DFT results

NaCd₂InTe₄ (I4̄2m) / HSE06 hybrid DFT / mean atomic volume: 36.9 Å³/atom
2H-SiC (P6₃mc), (0001) biaxial strain, ε = +3% / DFT (PBEsol) / mean atomic volume: 10.9 Å³/atom [measured: unstrained SiC (P63mc): volume = 10.34 Å³/atom (diffraction)]
EuHgPb (P6₃mc) / r2SCAN meta-GGA / mean atomic volume: 29.2 Å³/atom
ZrSi2-type HfGe₂, (001) biaxial strain, ε = +0.5% / PET-OMAD-S (machine-learned potential) / mean atomic volume: 17.5 Å³/atom [measured: unstrained HfGe2 (Cmcm): volume = 18.03 Å³/atom (diffraction)]
TaNbCo₆ (P6̄m2) / DFT (PBEsol) / mean atomic volume: 11.5 Å³/atom
Cs₂GeI₃Cl (Cmc2₁) / r2SCAN+rVV10 / mean atomic volume: 43.2 Å³/atom
GeSi3O8 (Cmmm), +1.6% biaxial strain in the (001) plane / SevenNet-0 (machine-learned potential) / mean atomic volume: 8.6 Å³/atom
RhAl₃ (Pm3̄m) / optB88-vdW / mean atomic volume: 14.5 Å³/atom
Sc₂HgH₂ (I4/mmm) / DFT (PBEsol) / mean atomic volume: 13.4 Å³/atom
zinc-blende AlAs / PET-OMat-S (machine-learned potential) / mean atomic volume: 23.6 Å³/atom [measured: volume = 22.67 Å³/atom (diffraction)]
LuFe2O4 (Pm) / r2SCAN+U / mean atomic volume: 11.2 Å³/atom [measured: LuFe2O4 (R-3m): volume = 12.34 Å³/atom (diffraction)]
BeCu₂S₂ (I4/mmm) / r2SCAN meta-GGA / mean atomic volume: 14.5 Å³/atom